Computed values

RuTaO4 [I41md] was studied in PBEsol (remark: doubtful), where its volume equals 11.0 Å³/atom. Pd9CuAu2 [P4/mmm] was studied in r2SCAN, where its volume equals 15.1 Å³/atom. PdMgSn [F4̄3m, cubic] was studied in PBEsol, where its volume equals 20.6 Å³/atom. Within vdW-DF2, Al3NPAs [P3m1] (+2% uniaxial strain along [1-100]) is found to have a volume of 18.9 Å³/atom. Within PET-OMAD-S (machine-learned potential), Cd₂Mg₃S₃Se₂ [Imm2, orthorhombic] is found to have a volume of 24.7 Å³/atom. Sc₃TiCo₄ [Im3̄m, cubic] was studied in r2SCAN, where its volume equals 14.9 Å³/atom. Cs₃Cu₂₀Te₁₃ [Fm3̄, cubic] was studied in r2SCAN, where its volume equals 22.6 Å³/atom. As measured, it has a volume of 22.31 Å³/atom (293 K, diffraction). YO(OH) [P21/m] was studied in r2SCAN, where its volume equals 11.0 Å³/atom. Within HSE06, B₄C [Cm, monoclinic] is found to have a volume of 7.2 Å³/atom. Within r2SCAN, ZnCu₂ [Fd3̄m, cubic] is found to have a volume of 12.8 Å³/atom. Within r²SCAN+rVV10, Rb3La3NpSe8 [R-3m] is found to have a volume of 35.2 Å³/atom. Within rVV10, In₂TeSe [P1, triclinic] is found to have a volume of 31.0 Å³/atom. Within N12, SrCa₂MoN₄ [Pmn2₁, orthorhombic] (pressurized to 8 GPa) is found to have a volume of 13.8 Å³/atom. BaIr₂Cd₅ [Immm, orthorhombic] was studied in r2SCAN, where its volume equals 23.8 Å³/atom. HgTlAlSeTe₃ [P1, triclinic] was studied in r2SCAN, where its volume equals 33.1 Å³/atom. BiAsS3 [P21/c] was studied in r²SCAN+rVV10, where its volume equals 23.9 Å³/atom. Sr2ZnAsP [Cmc21] was studied in r²SCAN+rVV10, where its volume equals 25.8 Å³/atom. SrInAlO₄ [Cmcm, orthorhombic] was studied in r2SCAN, where its volume equals 13.3 Å³/atom. Cr₃B₇O₁₃F [F4̄3c, cubic] was studied in r²SCAN+U, where its volume equals 9.2 Å³/atom. MgPb₂SnSe₂S₂ [Cm, monoclinic] (1:1 superlattice) was studied in PBEsol, where its volume equals 24.5 Å³/atom. HfZrCu₂Sn₄ [P4mm, tetragonal] was studied in r2SCAN, where its volume equals 19.9 Å³/atom. Within r2SCAN, CrB-type VB is found to have a volume of 9.0 Å³/atom. As measured, VB (Cmcm) has a volume of 9.16 Å³/atom (295 K, diffraction). Within PET-OMAD-S (machine-learned potential), beta-Nb2C [P-31m] is found to have a volume of 13.8 Å³/atom. InSnBi [I4mm, tetragonal] was studied in r²SCAN+rVV10, where its volume equals 27.9 Å³/atom. Within LDA, SnGe [F4̄3m, cubic] is found to have a volume of 28.2 Å³/atom. Within r²SCAN+U, SrMnCr₂O₈ [P3̄m1, trigonal] is found to have a volume of 14.9 Å³/atom. Ag2CdSiSeTe3 [Cm] (-2.4% biaxial strain in the (100) plane) was studied in r2SCAN, where its volume equals 29.2 Å³/atom. Rb₃K₂ReO₆ [C2/m, monoclinic] was studied in r2SCAN, where its volume equals 17.7 Å³/atom. Within r²SCAN+rVV10, TiMoSe₂Te₂ [P3m1, trigonal] ((0001)-plane biaxial strain: +1.6%) is found to have a volume of 24.6 Å³/atom. Within PBEsol, ZrSnO₄ [Pmm2, orthorhombic] is found to have a volume of 12.5 Å³/atom. Within LAK, MoZnAl₂ [I4̄m2, tetragonal] is found to have a volume of 14.9 Å³/atom. A15 Ti₃Hg was studied in r2SCAN, where its volume equals 17.3 Å³/atom. In the lab, it shows a volume of 17.44 Å³/atom (diffraction).